First-principles data

(001)-oriented C18H20N4NiO6 surface (P-1), H termination above H, C, H, N, 2 C, CH, 2 C and N | r2SCAN+rVV10 | average surface stress (fxx + fyy)/2 (positive in tension): 0.1 N/m
MgB2C2 (Cmce), at 300 K | DFT-r2SCAN | median mean free path of heat-carrying phonons: 20 nm | median speed of heat-carrying phonons: 7.4 km/s | median phonon scattering time for heat-carrying modes: 3.2 ps
Ag3Au5Al6 (Amm2), at 2.5 GPa | DFT-PBEsol | average volume per atom: 15.9 A^3/atom
RbMgAsO4·6H2O (Pmn21) | r2SCAN+rVV10 | exfoliation energy without layer relaxation: 212.8 meV Å⁻² | stacking period per layer in the parent crystal: 6.16 Å | min. interlayer contact length: 1.60 Å
copper titanium sulfide (Cu2TiS3) (C2/m), hole carriers | r2SCAN with spin–orbit coupling (remark: The undoped crystal's own electrons and holes change the coefficient by 10 μV/K or more up to 10¹⁹ per cm³ at 600 K and up to 10²⁰ at 900 K, and the second set's often at heavier doping and lower temperature too. Those values hang on the gap, and on giving electrons and holes the same relaxation time. r2SCAN usually makes a gap too narrow) | absolute Seebeck coefficient S(T = 600 K) at doping level N = 1e+18 cm⁻³: 68 μV/K | absolute Seebeck coefficient S(T = 600 K) at doping level N = 1e+19 cm⁻³: 319 μV/K | absolute Seebeck coefficient S(T = 600 K) at doping level N = 1e+20 cm⁻³: 312 μV/K | absolute Seebeck coefficient S(T = 600 K) at doping level N = 1e+21 cm⁻³: 144 μV/K
GaGeTe (R-3m) | DFT-HSE06 | calculated min. direct gap: 0.96 eV | calculated energy gap including spin-orbit interaction: 0.87 eV
intermetallic V4MoIr5 (P4/mmm) | PET-MAD-S 1.6 (machine-learned potential) | bulk modulus B: 254 GPa
silver uranium bromide (Ag2UBr6) (R-3) | r2SCAN+U | density of states effective mass for electrons: 14 m₀ | effective density of states in the conduction band at 300 K: 1.3e+21 per cm³ | splitting between the lowest CB and the next like-spin CB: 0.00 eV | opposite-spin CB edge relative to the overall CB minimum: 1.03 eV | hole effective mass mp*: 3.6 m₀ | valence-band density-of-states effective mass: 5.8 m₀
L12 TaRh3 (Pm-3m) | DFT-PBEsol | average volume per atom: 14.2 A^3/atom [experiment: volume = 14.38 Å³/atom (diffraction)]
Cs2Ni(NO3)4 (P-1) | r2SCAN+U | magnetization M: 0.11 Bohr magnetons per atom
Ba10Bi7Sb3O30 (P-1), Sb vacancy, site 2i at 0.2 0.9 0.7, in the growth that favours it most | r2SCAN with HSE06 band edges (remark: further charges may be stable) | defect formation energy of the +3 charge state for EF at the valence band edge: 2.66 eV | defect formation energy of the +1 charge state for EF at the valence band edge: 2.77 eV | defect formation energy of the -1 charge state for EF at the valence band edge: 4.33 eV | defect formation energy of the -3 charge state for EF at the valence band edge: 6.04 eV
La3Co (P63/mcm) | DFT-r2SCAN | electric field gradient (EFG) Vzz at lanthanum nuclei: 3.90 ×10²¹ V/m² | ηQ(La): 0.42 | absolute value of eQV_zz/h at the lanthanum nucleus: 19.4 MHz | highest zero-field quadrupole resonance frequency of the La nuclei: 4.09 MHz | electric field gradient (EFG) Vzz at cobalt nuclei: -0.43 ×10²¹ V/m² | ηQ(Co): 0.48
C6H4CuN6O2 (P21/m) | r2SCAN+rVV10 | G: 9.0 GPa | modulus of elasticity: 24.1 GPa | Poisson ratio: 0.34 | ρ: 1.95 g/cm^3 | incompressibility K: 20.3 GPa | AU: 10
(NH4)2Zn5(HPO3)6·4H2O (P-1) | r2SCAN+rVV10 | valence-band density-of-states effective mass: 13 m₀ | effective valence band density of states (300 K): 1.2e+21 per cm³ | energy separation between the two highest valence bands: 0.00 eV
ZrSn3S5Se3 (R3m) | DFT-PBEsol | lowest optical-branch frequency at the BZ center (negative for an imaginary mode): -29.21 cm-1
orthorhombic Al2Mo3O12, antisite aluminum on the molybdenum sublattice (Al_Mo), Wyckoff 8d, x = 0.15, y = 0.1, z = 0.38, optimal growth conditions for forming this defect | r2SCAN with HSE06 band edges (remark: further charges may be stable) | defect formation energy of the -2 charge state for EF at the valence band edge: 11.47 eV | defect formation energy of the -3 charge state for EF at the valence band edge: 16.01 eV